Compound & Symmetry & measured & Theory & Remark & Result \\
\hline
Cr2P3 & C2/m, #12 & - & r2SCAN & - & E_hull 115 meV per atom; crystal binding energy relative to isolated atoms 3.80 eV atom⁻¹; DOS at E_F 0.18 per eV per atom; band value of the electronic specific heat coefficient 2.10 mJ/(mol K²); mass density 4.49 g/cm³ \\
ZnPdNiHf & F-43m, #216 & - & r2SCAN & - & E_hull 60 meV per atom; crystal binding energy relative to isolated atoms 4.66 eV atom⁻¹; DOS at E_F 0.54 per eV per atom; band value of the electronic specific heat coefficient 5.08 mJ/(mol K²); mass density 11.41 g/cm³; ΔE_f with SOC -0.514 eV atom⁻¹ \\
Al2Au5Ag2 & C2/m, #12 & - & r2SCAN & - & E_hull 32 meV per atom; crystal binding energy relative to isolated atoms 3.55 eV atom⁻¹; DOS at E_F 0.28 per eV per atom; band value of the electronic specific heat coefficient 5.85 mJ/(mol K²); mass density 13.39 g/cm³; ΔE_f with SOC -0.218 eV atom⁻¹ \\
In2NiSr & Cmcm, #63 & - & r2SCAN & - & E_hull 86 meV per atom; crystal binding energy relative to isolated atoms 3.19 eV atom⁻¹; DOS at E_F 0.56 per eV per atom; band value of the electronic specific heat coefficient 5.28 mJ/(mol K²); mass density 6.29 g/cm³ \\
CsC8 & P6222 & CsC8 (phase not stated): Sommerfeld coefficient 5.679 mJ/(mol K²) (low-temperature specific heat) & r2SCAN & - & E_hull 0.0 meV per atom; crystal binding energy relative to isolated atoms 6.93 eV atom⁻¹; DOS at E_F 0.18 per eV per atom; band value of the electronic specific heat coefficient 3.87 mJ/(mol K²); mass density 2.99 g/cm³ \\
InZnCuSc & F-43m, #216 & - & r2SCAN & - & E_hull 65 meV per atom; crystal binding energy relative to isolated atoms 3.27 eV atom⁻¹; DOS at E_F 0.29 per eV per atom; band value of the electronic specific heat coefficient 2.76 mJ/(mol K²); mass density 7.10 g/cm³ \\
Bi4Y7 & C2/m, #12 & - & r2SCAN+rVV10 & - & E_hull 41 meV per atom; crystal binding energy relative to isolated atoms 4.51 eV atom⁻¹; DOS at E_F 0.65 per eV per atom; band value of the electronic specific heat coefficient 16.7 mJ/(mol K²); mass density 7.30 g/cm³; ΔE_f with SOC -0.796 eV atom⁻¹ \\
Al4Ga3Ba2Ge & P-4m2, #115 & - & r2SCAN & - & E_hull 38 meV per atom; crystal binding energy relative to isolated atoms 3.50 eV atom⁻¹; DOS at E_F 0.22 per eV per atom; band value of the electronic specific heat coefficient 5.2 mJ/(mol K²); mass density 4.85 g/cm³ \\
4H-NbSe2 & P-6m2 & density 6.28 g/cm³ (layered hexagonal); NbSe2 (P63/mmc): Sommerfeld coefficient 19.08 mJ/(mol K²) (from 0.6 to 10 K, by relaxation calorimetry, on a single crystal) & r2SCAN+rVV10 & - & E_hull 22 meV per atom; crystal binding energy relative to isolated atoms 5.05 eV atom⁻¹; DOS at E_F 0.59 per eV per atom; band value of the electronic specific heat coefficient 4.17 mJ/(mol K²); mass density 6.27 g/cm³ \\
Ga3Pd2Sr3 & Cmcm, #63 & - & r2SCAN & - & E_hull 40 meV per atom; crystal binding energy relative to isolated atoms 3.39 eV atom⁻¹; DOS at E_F 0.47 per eV per atom; band value of the electronic specific heat coefficient 8.80 mJ/(mol K²); mass density 5.67 g/cm³ \\
MgAu8Ga2 & P-1 & - & r2SCAN & - & E_hull 19 meV per atom; crystal binding energy relative to isolated atoms 3.38 eV atom⁻¹; DOS at E_F 0.22 per eV per atom; band value of the electronic specific heat coefficient 5.7 mJ/(mol K²); mass density 14.89 g/cm³; ΔE_f with SOC -0.223 eV atom⁻¹ \\
Hf2TiGa2 & P4/mbm & - & r2SCAN & - & E_hull 32 meV per atom; crystal binding energy relative to isolated atoms 5.15 eV atom⁻¹; DOS at E_F 0.58 per eV per atom; band value of the electronic specific heat coefficient 6.80 mJ/(mol K²); mass density 9.82 g/cm³; ΔE_f with SOC -0.536 eV atom⁻¹ \\
SnCa & Cmcm, #63 & - & r2SCAN & - & E_hull 10 meV per atom; crystal binding energy relative to isolated atoms 3.41 eV atom⁻¹; DOS at E_F 0.39 per eV per atom; band value of the electronic specific heat coefficient 1.84 mJ/(mol K²); mass density 4.35 g/cm³; ΔE_f with SOC -0.742 eV atom⁻¹ \\
AlZnMg3 & C2/m, #12 & - & r2SCAN & - & E_hull 78 meV per atom; crystal binding energy relative to isolated atoms 2.02 eV atom⁻¹; DOS at E_F 0.31 per eV per atom; band value of the electronic specific heat coefficient 3.65 mJ/(mol K²); mass density 2.76 g/cm³ \\
InRuNiSc & F-43m, #216 & - & r2SCAN & - & E_hull 15 meV per atom; crystal binding energy relative to isolated atoms 4.76 eV atom⁻¹; DOS at E_F 0.30 per eV per atom; band value of the electronic specific heat coefficient 2.80 mJ/(mol K²); mass density 8.42 g/cm³ \\
Ga2Pd5LaCa & P4/mmm, #123 & - & r2SCAN & - & E_hull 46 meV per atom; crystal binding energy relative to isolated atoms 4.38 eV atom⁻¹; DOS at E_F 0.31 per eV per atom; band value of the electronic specific heat coefficient 6.57 mJ/(mol K²); mass density 8.39 g/cm³ \\
CaAu4Zn2Ga & R-3m & - & r2SCAN & - & E_hull 101 meV per atom; crystal binding energy relative to isolated atoms 3.06 eV atom⁻¹; DOS at E_F 0.34 per eV per atom; band value of the electronic specific heat coefficient 6.32 mJ/(mol K²); mass density 11.43 g/cm³; ΔE_f with SOC -0.369 eV atom⁻¹ \\
WTaSi & Pnma, #62 & - & r2SCAN & - & E_hull 62 meV per atom; crystal binding energy relative to isolated atoms 7.25 eV atom⁻¹; DOS at E_F 0.53 per eV per atom; band value of the electronic specific heat coefficient 3.78 mJ/(mol K²); mass density 14.13 g/cm³; ΔE_f with SOC -0.383 eV atom⁻¹ \\
Zn3MgSc & Cmcm, #63 & - & r2SCAN & - & E_hull 25 meV per atom; crystal binding energy relative to isolated atoms 2.32 eV atom⁻¹; DOS at E_F 0.47 per eV per atom; band value of the electronic specific heat coefficient 5.50 mJ/(mol K²); mass density 5.08 g/cm³ \\
SnGa7In2 & Cmmm, #65 & - & r2SCAN & - & E_hull 129 meV per atom; crystal binding energy relative to isolated atoms 2.66 eV atom⁻¹; DOS at E_F 0.39 per eV per atom; band value of the electronic specific heat coefficient 9.3 mJ/(mol K²); mass density 6.32 g/cm³; ΔE_f with SOC 0.130 eV atom⁻¹ \\
In2Au5Pd & Pbam, #55 & - & r2SCAN & - & E_hull 15 meV per atom; crystal binding energy relative to isolated atoms 3.46 eV atom⁻¹; DOS at E_F 0.34 per eV per atom; band value of the electronic specific heat coefficient 6.48 mJ/(mol K²); mass density 15.28 g/cm³; ΔE_f with SOC -0.213 eV atom⁻¹ \\
CuRh2Sr2Ge3 & Amm2, #38 & - & r2SCAN & - & E_hull 27 meV per atom; crystal binding energy relative to isolated atoms 4.43 eV atom⁻¹; DOS at E_F 0.50 per eV per atom; band value of the electronic specific heat coefficient 9.44 mJ/(mol K²); mass density 6.86 g/cm³ \\
Pr5CeN6 & C2/m, #12 & - & r2SCAN & - & E_hull 0.0 meV per atom; DOS at E_F 0.23 per eV per atom; band value of the electronic specific heat coefficient 6.6 mJ/(mol K²); mass density 7.41 g/cm³ \\
SnGeTeSe & R3m, #160 & - & r2SCAN+rVV10 & - & E_hull 91 meV per atom; crystal binding energy relative to isolated atoms 3.37 eV atom⁻¹; DOS at E_F 0.06 per eV per atom; band value of the electronic specific heat coefficient 0.60 mJ/(mol K²); mass density 5.49 g/cm³; ΔE_f with SOC -0.176 eV atom⁻¹ \\
Mn8O13F3 & P1, #1 & - & r2SCAN+U & - & E_hull 63 meV per atom; DOS at E_F 0.10 per eV per atom; band value of the electronic specific heat coefficient 5.5 mJ/(mol K²); mass density 4.98 g/cm³ \\
Mg5EuSb4 & P-3m1, #164 & - & r2SCAN+rVV10 & - & E_hull 6 meV per atom; crystal binding energy relative to isolated atoms 2.96 eV atom⁻¹; DOS at E_F 0.08 per eV per atom; band value of the electronic specific heat coefficient 1.8 mJ/(mol K²); mass density 4.59 g/cm³; ΔE_f with SOC -0.695 eV atom⁻¹ \\
Zn2Rh4Sr3 & C2/m, #12 & - & r2SCAN & - & E_hull 4 meV per atom; crystal binding energy relative to isolated atoms 3.72 eV atom⁻¹; DOS at E_F 0.62 per eV per atom; band value of the electronic specific heat coefficient 13.05 mJ/(mol K²); mass density 6.71 g/cm³ \\
MgRu5Al6 & Immm & - & r2SCAN & - & E_hull 0.0 meV per atom; crystal binding energy relative to isolated atoms 5.25 eV atom⁻¹; DOS at E_F 0.22 per eV per atom; band value of the electronic specific heat coefficient 6.2 mJ/(mol K²); mass density 6.98 g/cm³ \\
Ag6BaSe4 & P-6m2, #187 & - & r2SCAN & - & E_hull 70 meV per atom; crystal binding energy relative to isolated atoms 3.15 eV atom⁻¹; DOS at E_F 0.019 per eV per atom; band value of the electronic specific heat coefficient 0.6 mJ/(mol K²); mass density 7.46 g/cm³ \\
In2IrSm & Cmcm, #63 & - & r2SCAN & 4f levels left out & E_hull 0.0 meV per atom; DOS at E_F 0.58 per eV per atom; band value of the electronic specific heat coefficient 5.44 mJ/(mol K²); mass density 10.63 g/cm³; ΔE_f with SOC -0.681 eV atom⁻¹ \\
AgYP2 & P4/nmm, #129 & - & r2SCAN & - & E_hull 135 meV per atom; crystal binding energy relative to isolated atoms 4.26 eV atom⁻¹; DOS at E_F 0.21 per eV per atom; band value of the electronic specific heat coefficient 1.96 mJ/(mol K²); mass density 5.71 g/cm³ \\
Pd9TaTi2 & P4/mmm, #123 & - & r2SCAN & - & E_hull 51 meV per atom; crystal binding energy relative to isolated atoms 5.07 eV atom⁻¹; DOS at E_F 0.64 per eV per atom; band value of the electronic specific heat coefficient 18.1 mJ/(mol K²); mass density 11.41 g/cm³; ΔE_f with SOC -0.548 eV atom⁻¹ \\